First-principles data

crystal; symmetry; system; method; remark; result; expt.
Ba2Si (dibarium silicide); Pnma, No. 62; H interstitial, in the growth limit that most favours this defect; r²SCAN with HSE06 band edges; -; E_form (E_F at midgap) 0.47 eV; -
AuRb4Br2Cl; P2/m, No. 10; -; PET-OMAD-S (machine-learned potential); -; formation energy per atom -1.4 eV per atom; -
PaNiTlS3; Cmcm, No. 63; -; r2SCAN; -; "energy above the convex hull 0.0 meV/atom; atomisation energy per atom 4.93 eV per atom; calculated density 7.07 g/cm3; formation energy per atom including spin-orbit coupling -1.249 eV per atom"; -
Ga10NiNd3; Pmmm, No. 47; -; r2SCAN; -; "plasma energy 3.58 eV; Fermi-surface rms average of v_F 6.37 ×10⁵ m/s; interconnect figure of merit ρλ 25.8 ×10⁻¹⁶ Ω m²; lowest plasma frequency ω_p 2.12 eV; maximum Drude plasma frequency 4.13 eV; resistivity × MFP along the best axis 19.2 ×10⁻¹⁶ Ω m²"; -
Ga2MgY2; P4/mbm, No. 127; -; PBEsol; -; magnetic moment per atom 0.0 μ_B/atom; -
CdSO3 (cadmium sulphite); P21/c, No. 14; -; r2SCAN; -; "rigidity modulus 19 GPa; Young's modulus E 49 GPa"; -
Co3(AsO4)2 (cobaltous arsenate); P-1, No. 2; -; r²SCAN+U; -; formation energy per atom -1.4 eV per atom; Co3(AsO4)2 (phase not stated): formation enthalpy = -1864.3 kJ/mol, or -1.4863 eV/atom (298.15 K)
In8Cu4Ca; I4/mmm, No. 139; -; r2SCAN; -; "imaginary part of the interband dielectric function at 0.5 eV 124; imaginary part of the interband dielectric function at 0.75 eV 80; imaginary part of the interband dielectric function at 1 eV 83; imaginary part of the interband dielectric function at 1.25 eV 63; imaginary part of the interband dielectric function at 1.5 eV 46; imaginary part of the interband dielectric function at 2 eV 27"; -
NiMgGe2; P4/nmm, No. 129; -; r2SCAN; -; "imaginary part of the interband dielectric function at 0.5 eV 24; imaginary part of the interband dielectric function at 0.75 eV 24; imaginary part of the interband dielectric function at 1 eV 34; imaginary part of the interband dielectric function at 1.25 eV 18; imaginary part of the interband dielectric function at 1.5 eV 15; imaginary part of the interband dielectric function at 2 eV 18"; -
NiCuCaTe3; P1, No. 1; -; r2SCAN; the magnetic order is undecided; "largest local moment 0.89 Bohr magnetons; volume magnetization μ_0M 0.02 T; magnitude of the spin polarisation P at the Fermi energy 12 %; energy gain of the FM state over the most stable alternative spin configuration 2 meV per magnetic atom"; -
Ru2NbSc; Fm-3m, No. 225; -; r2SCAN; -; density of states at the Fermi level 0.13 per eV per atom; -
P4/mmm MnGa(001) on top of Fm-3m TiC(100); -; -; r²SCAN+rVV10; -; "W_sep 2.96 J m⁻²; smallest cross-interface atomic separation 2.04 Å; work function of MnGa minus that of TiC -0.428 eV"; -
ZnAg2GeS4; I-42m, No. 121; -; r²SCAN+rVV10; -; "r2SCAN phonon thermal conductivity in the a direction at 300 K from Boltzmann transport theory 1.31 W/(m·K); component of the lattice thermal conductivity tensor along b at 300 K (DFT-r2SCAN, BTE) 1.31 W/(m·K); r2SCAN BTE lattice thermal conductivity along c at 300 K 0.61 W/(m·K); phonon MFP at 50% of cumulative κ_L at 300 K from the Boltzmann transport equation with r2SCAN 4.9 nm; Tr(κ_L)/3 of the isotopically pure material at 300 K (BTE, r2SCAN functional) 1.09 W/(m·K); relative weight of four-phonon processes in the scattering of heat-conducting phonons at 300 K (r2SCAN Boltzmann transport) 25.1 %"; -
AgCu7; P-6m2, No. 187; -; PBEsol+D3; -; theoretical energy gap 0.0 eV; -
ZrRb2Cl4Br2; C2/m, No. 12; (010)-oriented surface, 14.5-Å-thick slab; HSE06; -; theoretical energy gap 4.5 eV; bulk ZrRb2Cl4Br2 (alloy, Fm-3m): optical gap = 3.78 eV (optical band gap)
Cr3NiCu2Se8; R-3m, No. 166; -; r2SCAN; -; density of states at the Fermi level 0.31 per eV per atom; -
Ca(SCN)2·2H2O; Pnma, No. 62; -; r²SCAN+rVV10; -; formation energy per atom -0.8 eV per atom; -
monolayer WSe2 on Cr(110); -; -; r²SCAN+rVV10; -; "unrelaxed work of separation W_sep 1.44 J m⁻²; sheet-to-surface distance 2.35 Å; contact work function 4.86 eV; VL shift on addition of the two-dimensional layer -0.692 eV"; -
Li2O (dilithium oxide); Pnma, No. 62; (001)-oriented surface, 8.7-Å-thick slab; WC; -; CBM depth below vacuum 1.1 eV; -
TbOsB2; Pnma; (011) surface; r2SCAN; -; surface energy γ 2.1 J m⁻²; -
AuIrBa4; I4/mcm, No. 140; -; r2SCAN; -; "average Bader volume of Ba 33.8 Å³; average Bader volume of Ir 47.2 Å³; average Bader volume of Au 49.8 Å³"; -
Zn6RuCa2; P-3m1, No. 164; -; r2SCAN; -; B_0 70 GPa; -
monolayer ZrNCl on NbS2; -; -; r²SCAN+rVV10; -; "unrelaxed work of separation W_sep 0.242 J m⁻²; sheet-to-surface distance 3.29 Å; contact work function 6.28 eV; VL shift on addition of the two-dimensional layer -0.134 eV"; -
Hg2GeO4; Pnma, No. 62; gap: HSE06, wavelength: 589, thickness: 500; r²SCAN with independent particles and HSE06's gap; -; "spread in the absorption edge across light polarizations 0.18 eV; linear absorption coefficient at a wavelength of 589 nm 5.34 per μm; photovoltaic efficiency limit for an absorber thickness of 500 nm 21.0 %; independent-particle electronic dielectric constant 4.27"; -